Compound & Space group & Case & Theory & V/N [Å³ per atom] & lab value \\
\hline
rhombohedral C2NbV2 & R-3m, no. 166 & - & OFR2 & 11.0 & - \\
pyrochlore indium germanate & - & -0.75% isotropic strain within the (111) plane & hybrid DFT (HSE06) & 10.4 & unstrained In2Ge2O7 (C2/m): volume 12.54 Å³/atom (diffraction) \\
tetragonal N3YZr2 & I4/mmm, no. 139 & - & DFT (r2SCAN) & 12.8 & - \\
monoclinic O8P2SiSn & C2/m, no. 12 & - & DFT (r2SCAN) & 11.7 & - \\
orthorhombic I5LiSrTl2 & Cmc2_1, no. 36 & - & r²SCAN+rVV10 & 38.3 & - \\
tetragonal Al3Nb4 & I4/mmm, no. 139 & -3% isotropic strain within the (001) plane & DFT (r2SCAN) & 16.8 & - \\
orthorhombic AuCsO2 & Cmcm, no. 63 & - & MACE-MPA-0 (machine-learned potential) & 26.7 & - \\
trigonal Ir2Mo3NiSi3 & P3m1, no. 156 & - & BEEF-vdW & 16.3 & - \\
rhombohedral perovskite LAO & - & - & DFT (PBEsol) & 10.8 & volume 11.05 Å³/atom (diffraction) \\
tetragonal BeSb2Si & I-42d, no. 122 & - & r²SCAN+rVV10 & 24.3 & - \\
orthorhombic BePu2Si3 & Fmmm, no. 69 & - & DFT (r2SCAN) & 18.5 & - \\
zircon-type scandium phosphate & - & uniaxial strain ∥ [100]: +0.8% & DFT (PBEsol) & 10.5 & unstrained ScPO4 (I41/amd): volume 10.50 Å³/atom (diffraction) \\
tetragonal HfNi3Zn4 & I4/mmm, no. 139 & - & DFT (r2SCAN) & 13.4 & - \\
HfZrN & Pmn21 & - & DFT (r2SCAN) & 15.7 & - \\
orthorhombic MoTa4Zr & Amm2, no. 38 & +1.5% isotropic strain within the (010) plane & DFT (PBEsol) & 18.0 & - \\
orthorhombic In2K & Imma, no. 74 & - & DFT (PBEsol) & 31.0 & - \\